Task: estimate the r2SCAN+rVV10 result for Eu₂La in R-3m.
Answer: volume 39.5 Å³/atom

Task: estimate the r2SCAN result for Cu₄Zn₂Pt in R3m.
Answer: volume 12.9 Å³/atom

Q: What does r2SCAN+D3(BJ) give for LaAuSn in P63mc (+1% biaxial strain in the (0001) plane)?
A: The volume is 26.0 Å³/atom.

Task: estimate the r2SCAN+rVV10 result for Mg₂TeSe in P6₃/mmc.
Answer: volume 23.1 Å³/atom

Q: What does r2SCAN give for NbWMo4 in Cmmm?
A: The volume is 16.0 Å³/atom.

Q: What does r2SCAN give for CaSr₁₉ in P4/mmm?
A: The volume is 56.4 Å³/atom.

Q: What does r2SCAN give for ZrMn2Si2 in I4/mmm?
A: The volume is 14.5 Å³/atom.

Q: What does r2SCAN give for Al₅La₄Ca in P4/mmm?
A: The volume is 27.3 Å³/atom.

Q: What does SevenNet-l3i5 (machine-learned potential) give for Mn₄YBaP₄ in P4/mmm (pressure: 3 GPa)?
A: The volume is 16.0 Å³/atom.

Task: estimate the r2SCAN result for Pd₃Y₂Zn in P4/mmm (under biaxial strain of -2% in the (001) plane).
Answer: volume 18.7 Å³/atom

Q: What does PBEsol give for PtRhIr₂ in Pmm2?
A: The volume is 14.1 Å³/atom.

Task: estimate the BLYP result for Sr2ZnPAs in Cmc21.
Answer: volume 28.1 Å³/atom

Task: estimate the MS2 result for tephroite (dimanganese silicate).
Answer: volume 11.5 Å³/atom
Experiment gives it a volume of 11.62 Å³/atom (diffraction).

Q: What does PET-OMat-S (machine-learned potential) give for Ca₆SeTeS₄ in C2?
A: The volume is 25.4 Å³/atom.

Q: What does r2SCAN+rVV10 give for BeZn₂MgS₄ in I-42m?
A: The volume is 18.7 Å³/atom.

Task: estimate the r2SCAN result for AlAgMn₂ in P4/mmm.
Answer: volume 15.4 Å³/atom